According to r2SCAN+rVV10, HgPtCl5 (space group C2/c) has an energy above the ground-state hull of 87 meV per atom, a cohesive energy of 2.58 eV atom⁻¹, a DOS at the Fermi level of 0.07 per eV per atom, a γ_bare of 1.19 mJ/(mol K²), a density ρ of 5.59 g/cm^3 and a SOC-corrected formation energy of -0.662 eV atom⁻¹.
At the r2SCAN level, LiSmCu2P2 (space group P-3m1, no. 164) shows an energy above the ground-state hull of 0.0 meV per atom, a DOS at the Fermi level of 0.06 per eV per atom, a γ_bare of 0.90 mJ/(mol K²) and a density ρ of 6.24 g/cm^3.
According to r2SCAN, Ta11W (space group Cmmm, no. 65) has an energy above the ground-state hull of 14 meV per atom, a cohesive energy of 7.97 eV atom⁻¹, a DOS at the Fermi level of 1.15 per eV per atom, a γ_bare of 32.6 mJ/(mol K²), a density ρ of 16.86 g/cm^3 and a SOC-corrected formation energy of -0.014 eV atom⁻¹.
At the r2SCAN level, LaSc2MgPd4 (space group R-3m, no. 166) shows an energy above the ground-state hull of 58 meV per atom, a cohesive energy of 4.56 eV atom⁻¹, a DOS at the Fermi level of 0.66 per eV per atom, a γ_bare of 12.40 mJ/(mol K²) and a density ρ of 7.11 g/cm^3.
At the r2SCAN level, Ir5CuZn6 (space group Cmmm, no. 65) shows an energy above the ground-state hull of 40 meV per atom, a cohesive energy of 4.23 eV atom⁻¹, a DOS at the Fermi level of 0.49 per eV per atom, a γ_bare of 13.9 mJ/(mol K²), a density ρ of 14.65 g/cm^3 and a SOC-corrected formation energy of -0.181 eV atom⁻¹.
According to r2SCAN, Au5In2 (space group C2/c, no. 15) has an energy above the ground-state hull of 11 meV per atom, a cohesive energy of 3.28 eV atom⁻¹, a DOS at the Fermi level of 0.27 per eV per atom, a γ_bare of 4.55 mJ/(mol K²), a density ρ of 15.35 g/cm^3 and a SOC-corrected formation energy of -0.148 eV atom⁻¹.
At the r2SCAN level, Ti4V3Fe5 (space group Amm2, no. 38) shows an energy above the ground-state hull of 41 meV per atom, a cohesive energy of 4.81 eV atom⁻¹, a DOS at the Fermi level of 0.73 per eV per atom, a γ_bare of 20.6 mJ/(mol K²) and a density ρ of 6.37 g/cm^3.
At the r2SCAN level, Mn4Ni15Zn (space group P4/mmm, no. 123) shows an energy above the ground-state hull of 5 meV per atom, a cohesive energy of 4.39 eV atom⁻¹, a DOS at the Fermi level of 0.51 per eV per atom, a γ_bare of 24.0 mJ/(mol K²) and a density ρ of 8.69 g/cm^3.
At the r2SCAN level, Sr2Mg4AgAu3 (space group P-4m2, no. 115) shows an energy above the ground-state hull of 46 meV per atom, a cohesive energy of 2.88 eV atom⁻¹, a DOS at the Fermi level of 0.47 per eV per atom, a γ_bare of 11.0 mJ/(mol K²), a density ρ of 6.70 g/cm^3 and a SOC-corrected formation energy of -0.530 eV atom⁻¹.
According to r2SCAN, YCu6In6 (space group Immm, no. 71) has an energy above the ground-state hull of 0.0 meV per atom, a cohesive energy of 3.42 eV atom⁻¹, a DOS at the Fermi level of 0.22 per eV per atom, a γ_bare of 6.8 mJ/(mol K²) and a density ρ of 8.50 g/cm^3.
At the r2SCAN level, SrPt4Si4 (space group I4/m, no. 87) shows an energy above the ground-state hull of 0.0 meV per atom, a cohesive energy of 5.67 eV atom⁻¹, a DOS at the Fermi level of 0.19 per eV per atom, a γ_bare of 4.05 mJ/(mol K²), a density ρ of 10.02 g/cm^3 and a SOC-corrected formation energy of -0.850 eV atom⁻¹.
At the r2SCAN level, Y12Fe5C15 (space group P-62m, no. 189) shows an energy above the ground-state hull of 0.0 meV per atom, a cohesive energy of 6.25 eV atom⁻¹, a DOS at the Fermi level of 0.27 per eV per atom, a γ_bare of 20.5 mJ/(mol K²) and a density ρ of 5.29 g/cm^3.
According to r2SCAN, UFeGa5 (space group P4/mmm) has an energy above the ground-state hull of 0.0 meV per atom, a cohesive energy of 3.79 eV atom⁻¹, a DOS at the Fermi level of 0.46 per eV per atom, a γ_bare of 7.63 mJ/(mol K²), a density ρ of 8.65 g/cm^3 and a SOC-corrected formation energy of -0.314 eV atom⁻¹. As measured, it has a Sommerfeld coefficient of 37.03 mJ/(mol K²).
At the r2SCAN level, Fe3Co4Al (space group P4/mmm) shows an energy above the ground-state hull of 0.0 meV per atom, a cohesive energy of 4.87 eV atom⁻¹, a DOS at the Fermi level of 0.18 per eV per atom, a γ_bare of 3.36 mJ/(mol K²) and a density ρ of 7.81 g/cm^3.
According to r2SCAN, Sc2Hf2Rh3 (space group R-3m) has an energy above the ground-state hull of 25 meV per atom, a cohesive energy of 6.16 eV atom⁻¹, a DOS at the Fermi level of 0.38 per eV per atom, a γ_bare of 6.23 mJ/(mol K²), a density ρ of 9.46 g/cm^3 and a SOC-corrected formation energy of -0.866 eV atom⁻¹.
At the r2SCAN level, ZrPd8Sn2 (space group C2/m, no. 12) shows an energy above the ground-state hull of 68 meV per atom, a cohesive energy of 4.66 eV atom⁻¹, a DOS at the Fermi level of 0.42 per eV per atom, a γ_bare of 10.9 mJ/(mol K²), a density ρ of 10.83 g/cm^3 and a SOC-corrected formation energy of -0.564 eV atom⁻¹.
According to r2SCAN, VIrAl2 (space group Fm-3m, no. 225) has an energy above the ground-state hull of 0.0 meV per atom, a cohesive energy of 5.51 eV atom⁻¹, a DOS at the Fermi level of 0.36 per eV per atom, a γ_bare of 3.44 mJ/(mol K²), a density ρ of 8.83 g/cm^3 and a SOC-corrected formation energy of -0.754 eV atom⁻¹.
At the r2SCAN level, CaCu2Ga5 (space group Immm, no. 71) shows an energy above the ground-state hull of 33 meV per atom, a cohesive energy of 3.29 eV atom⁻¹, a DOS at the Fermi level of 0.26 per eV per atom, a γ_bare of 4.80 mJ/(mol K²) and a density ρ of 6.29 g/cm^3.
At the r2SCAN+U+rVV10 level, K2CrCl6 (space group Fm-3m, no. 225) shows an energy above the ground-state hull of 55 meV per atom, a DOS at the Fermi level of 0.12 per eV per atom, a γ_bare of 2.61 mJ/(mol K²) and a density ρ of 2.59 g/cm^3.
At the r2SCAN level, Y4ScMg5 (space group P4/mmm, no. 123) shows an energy above the ground-state hull of 6 meV per atom, a cohesive energy of 3.00 eV atom⁻¹, a DOS at the Fermi level of 0.94 per eV per atom, a γ_bare of 22.2 mJ/(mol K²) and a density ρ of 3.23 g/cm^3.
According to r2SCAN+rVV10, VHSe (space group P21/m, no. 11) has an energy above the ground-state hull of 199 meV per atom, a cohesive energy of 3.84 eV atom⁻¹, a DOS at the Fermi level of 0.14 per eV per atom, a γ_bare of 1.02 mJ/(mol K²) and a density ρ of 5.07 g/cm^3.
According to r2SCAN, B2 IrAl (space group Pm-3m, no. 221) has an energy above the ground-state hull of 0.0 meV per atom, a cohesive energy of 6.40 eV atom⁻¹, a DOS at the Fermi level of 0.18 per eV per atom, a γ_bare of 0.86 mJ/(mol K²), a density ρ of 13.58 g/cm^3 and a SOC-corrected formation energy of -1.010 eV atom⁻¹. When IrAl (Pm-3m) is measured, the density is 13.709 g/cm³ (X-ray) and the formation enthalpy is -185 kJ/mol (by direct synthesis calorimetry).
At the r2SCAN level, Sr3Pt4As4 (space group Immm, no. 71) shows an energy above the ground-state hull of 74 meV per atom, a cohesive energy of 4.58 eV atom⁻¹, a DOS at the Fermi level of 0.29 per eV per atom, a γ_bare of 7.4 mJ/(mol K²), a density ρ of 9.07 g/cm^3 and a SOC-corrected formation energy of -0.957 eV atom⁻¹.
According to r2SCAN, RuRh2Pt (space group P4/mmm, no. 123) has an energy above the ground-state hull of 0.0 meV per atom, a cohesive energy of 5.75 eV atom⁻¹, a DOS at the Fermi level of 0.94 per eV per atom, a γ_bare of 8.92 mJ/(mol K²), a density ρ of 14.84 g/cm^3 and a SOC-corrected formation energy of -0.038 eV atom⁻¹.
According to r2SCAN, Rh3H8 (space group Pm-3m, no. 221) has an energy above the ground-state hull of 8 meV per atom, a cohesive energy of 3.21 eV atom⁻¹, a DOS at the Fermi level of 0.29 per eV per atom, a γ_bare of 7.4 mJ/(mol K²) and a density ρ of 7.11 g/cm^3.
According to r2SCAN+rVV10, BaBi3 (space group Pm-3m, no. 221) has an energy above the ground-state hull of 47 meV per atom, a cohesive energy of 3.03 eV atom⁻¹, a DOS at the Fermi level of 0.51 per eV per atom, a γ_bare of 4.84 mJ/(mol K²), a density ρ of 9.52 g/cm^3 and a SOC-corrected formation energy of -0.592 eV atom⁻¹.
According to r2SCAN, Sr6In2O (space group Fm-3m, no. 225) has an energy above the ground-state hull of 53 meV per atom, a cohesive energy of 2.96 eV atom⁻¹, a DOS at the Fermi level of 0.70 per eV per atom, a γ_bare of 14.76 mJ/(mol K²) and a density ρ of 4.24 g/cm^3.
At the r2SCAN level, Ba2InGa3 (space group Fmmm, no. 69) shows an energy above the ground-state hull of 25 meV per atom, a cohesive energy of 3.07 eV atom⁻¹, a DOS at the Fermi level of 0.53 per eV per atom, a γ_bare of 7.50 mJ/(mol K²) and a density ρ of 5.38 g/cm^3.
At the r2SCAN level, Fe6Pd12Au (space group R-3) shows an energy above the ground-state hull of 40 meV per atom, a cohesive energy of 4.36 eV atom⁻¹, a DOS at the Fermi level of 0.61 per eV per atom, a γ_bare of 27.4 mJ/(mol K²), a density ρ of 10.98 g/cm^3 and a SOC-corrected formation energy of -0.121 eV atom⁻¹.
According to r2SCAN, Sr2CaZn (space group Imm2, no. 44) has an energy above the ground-state hull of 74 meV per atom, a cohesive energy of 1.84 eV atom⁻¹, a DOS at the Fermi level of 0.90 per eV per atom, a γ_bare of 8.48 mJ/(mol K²) and a density ρ of 2.97 g/cm^3.
At the r2SCAN level, Cu3AlTe4 (space group P-43m, no. 215) shows an energy above the ground-state hull of 56 meV per atom, a cohesive energy of 3.25 eV atom⁻¹, a DOS at the Fermi level of 0.65 per eV per atom, a γ_bare of 12.32 mJ/(mol K²), a density ρ of 6.10 g/cm^3 and a SOC-corrected formation energy of -0.200 eV atom⁻¹.
According to r2SCAN, La6C2NF3 (space group C2/m) has an energy above the ground-state hull of 31 meV per atom, a cohesive energy of 5.74 eV atom⁻¹, a DOS at the Fermi level of 0.36 per eV per atom, a γ_bare of 10.3 mJ/(mol K²) and a density ρ of 6.70 g/cm^3.